DFT results

crystal	symmetry	functional	volume [Å³/atom]	experiment
Au6Sb3TeSe2	Cm	DFT-r2SCAN	22.8	-
aluminum arsenate (AlAsO4)	I-4, tetragonal	DFT-r2SCAN	16.3	AlAsO4 (P3121): volume = 13.68 Å³/atom (diffraction)